Calculated properties

Calculations on Mg2HgCdSe4 (magnesium mercury cadmium selenide) in #121 with GW (G₀W₀@r²SCAN) yield a computed smallest direct gap of 2.38 eV, a quasiparticle weight at the valence band maximum of 0.77, a quasiparticle residue at the bottom of the conduction band of 0.80, a computed band gap with SOC of 2.28 eV and a computed smallest direct gap including spin–orbit coupling (SOC) of 2.28 eV.
With r2SCAN, we obtain for CaAg2P4O12 in #125 (300 K) a median mean free path of heat-carrying phonons of 4.1 nm, a median speed of heat-carrying phonons of 1.9 km/s and a median τph (heat carriers) of 2.4 ps.
With r2SCAN, we obtain for Sr2AgAl3Ge4 in P-4m2 a volume per atom of 22 Å^3/atom.
With r2SCAN, we obtain for the Hf-Ag compound Hf3Ag4 in #139 a volume per atom of 19 Å^3/atom.
Calculations on MoSeTe on Mo0.75W0.25S2 with r²SCAN+rVV10 with HSE06 band edges (remark: this method failed a lab check: barrier for holes) yield a valence band lineup (bottom layer measured from the top layer) of -1.10 eV.
With HSE06, we obtain for Rb2CaNiF6 (rubidium calcium nickel fluoride) in #225 a maximum absolute site-projected moment within Ni spheres of 1.77 μB.
Calculations on K2Th(AsO4)2 in #14 with r²SCAN+SOC yield a spin splitting ΔEVB of 0.00 meV, a valence-band spin-splitting coefficient α of 0.00 eV Å, a conduction-electron spin splitting of 0.00 meV and a spin-splitting coefficient α for conduction electrons of 0.00 eV Å.
With r2SCAN, we obtain for In4P3As in P3m1 (+0.8% uniaxial strain along [0001]) a softest optical mode frequency at q = 0 (negative if unstable) of 40.81 cm⁻¹.
With r²SCAN+rVV10 shifted to the HSE06 gap, we obtain for TlAgCa2Cl6 in R3 a long-wavelength refractive index of 1.81, a high-frequency dielectric constant of 3.26, a real refractive index (589 nm) of 1.84, a long-wavelength birefringence of 0.028, an optical anisotropy Δn (589 nm) of 0.030 and an Abbe coefficient of 33.
With HSE06+SOC, we obtain for the interface of GaN with In0.125Al0.5Ga0.375N, (0001) orientation, at the in-plane lattice constant of GaN a conduction band lineup (second layer measured from the first layer) of 0.154 eV, a computed energy gap of the first layer of 3.223 eV and a computed energy gap of the second layer of 3.509 eV.
Calculations on stillwellite-type SrBPO5 with r²SCAN shifted to the HSE06 gap yield a long-wavelength refractive index of 1.64, a high-frequency dielectric constant of 2.67, a real refractive index (589 nm) of 1.65, a long-wavelength birefringence of 0.015, an optical anisotropy Δn (589 nm) of 0.015 and an Abbe coefficient of 89.
With r2SCAN, we obtain for NaHgF3 (sodium mercury fluoride) in #198 an average frequency weighted by the Na partial VDOS of 203 cm⁻¹, an average frequency weighted by the Hg partial VDOS of 87 cm⁻¹ and an average frequency weighted by the F partial VDOS of 229 cm⁻¹.
Calculations on Nb5Sb4 (niobium antimonide) in #87 with r2SCAN yield a G of 51 GPa and an E of 131 GPa.
Calculations on BaCO3 (101) with an In2S3 (001) overlayer with r²SCAN+rVV10 yield an ideal work of separation of 0.442 J/m², a minimum distance across the interface d_min of 2.19 Å and an interfacial dipole energy of 1.24 eV.
With r²SCAN+rVV10, we obtain for C16H20NiO10 in P-1 an energy above the convex hull of 151 meV atom⁻¹, a cohesive energy per atom of 4.86 eV per atom and a mass per unit volume of 1.81 g/cc.
Calculations on GdCuSn in P63mc with r2SCAN yield a ρ × λ (worst axis) of 144 ×10⁻¹⁶ Ω m².
With PBEsol, we obtain for Zn2STe in #156 (biaxially strained by -2.4% in the (11-20) plane) a softest optical mode frequency at q = 0 (negative if unstable) of 26.52 cm⁻¹.
Calculations on CaS (100) with a Cr2AlC (0001) overlayer with r²SCAN+rVV10 yield a minimum distance across the interface d_min of 2.36 Å and an interfacial dipole energy of 2.63 eV.
With PET-OMat-S (machine-learned potential), we obtain for LaCd2HgSi (lanthanum cadmium mercury silicide) in #107 a softest optical mode frequency at q = 0 (negative if unstable) of 49.39 cm⁻¹.
Calculations on Na3Tl2I5 (sodium thallium iodide) in #166 with HSE06 yield a computed smallest direct gap of 3.60 eV, a computed band gap with SOC of 3.15 eV and a computed smallest direct gap including spin–orbit coupling (SOC) of 3.26 eV.
Calculations on C18H15ClN2O2S in P-1 with r²SCAN+SOC yield a spin splitting ΔEVB of 0.00 meV, a valence-band spin-splitting coefficient α of 0.00 eV Å, a conduction-electron spin splitting of 0.00 meV and a spin-splitting coefficient α for conduction electrons of 0.00 eV Å.
With PET-OMAD-S (machine-learned potential), we obtain for B6Sb5P in #157 (shear strain of +4.5% between the [11-20] and [0001] directions) a total energy per atom referenced to zero strain of 7.037 meV atom⁻¹ and a shearing stress of 3.140 GPa.
Calculations on a-ZnO-SnO2-In2O3 (molar ratio 65.6:25.1:9.3) with r²SCAN+rVV10 (remark: a learned potential made the glass) yield a site-averaged In Born charge of 3.23 e, a site-averaged O Born charge of -2.09 e, a site-averaged Sn Born charge of 3.92 e and a site-averaged Zn Born charge of 2.15 e.
Calculations on CrO(OH) in Pmn21 with r²SCAN+U yield a G of 115 GPa, an E of 286 GPa, a transverse contraction ratio of 0.24, a mass per unit volume of 4.51 g/cc, a hydrostatic bulk modulus of 181 GPa and a universal anisotropy index (5G_V/GR + KV/KR − 6) of 0.23. In experiments on it, the bulk modulus is 191 GPa (300 K, synchrotron X-ray diffraction to 6.2 GPa). In experiments on CrO(OH) (bracewellite, Pnma), the density is 4.286 g/cm³ (calculated from X-ray cell).